Simulation summary

compound, space group, case, functional, calculated Eg [eV], experiment
rock salt calcium telluride, Fm-3m, -, HSE06@PBE, 2.3, optical gap 4.1 eV
AuAsTe, P212121, -, HSE, 0.9, -
BSCl, P2_1/c, -, HSE, 4.8, -
delafossite CuInO2, R-3m, -, r²SCAN, 0.7, -
WS4, C2, -, an optimally tuned hybrid with spin-orbit coupling, 1.9, -
AlB3N4, P-43m, +1.12% shear strain between [110] and [001], HSE, 4.9, -
Ga3AsTe2Br2, P3m1, -, r2SCAN+rVV10, 1.2, -
rock salt cesium fluoride, Fm-3m, -, DD-RSH-CAM with spin-orbit coupling, 10.8, "band gap 9.8 eV (rock salt, mostly low-temperature values)"
ordered Hf0.5Ti0.5O2, P2/c, -, HSE, 4.8, "Hf0.5Ti0.5O2 (orthorhombic, Pbcn): optical gap 3.42 eV (film, as deposited, indirect allowed transition, XPS Hf:Ti 0.48:0.52, optical absorption)"
ZnIn2S4 (zinc indium sulfide), Cmc2_1, -, GGA-PBE, 0.7, "ZnIn2S4 (phase not stated): optical gap 2.43 eV (powder, direct, hydrothermal microspheres, UV-Vis DRS Tauc plot)"
ordered CoI1.5Cl0.5, P2_1, -, r2SCAN+rVV10, 1.5, -
WTaHgS4, Amm2, -, HSE, 0.3, -
MgKSb, P4/nmm, -, HSE, 2.0, -
CrMg2F6, Pmn2_1, -, r2SCAN+rVV10, 1.4, -
ReVSi4, C2/m, "(100) face, 3.9 Å slab", GGA-PBE, 0.0, -
BaIn2Te4, I-4, -, r2SCAN+rVV10, 1.5, -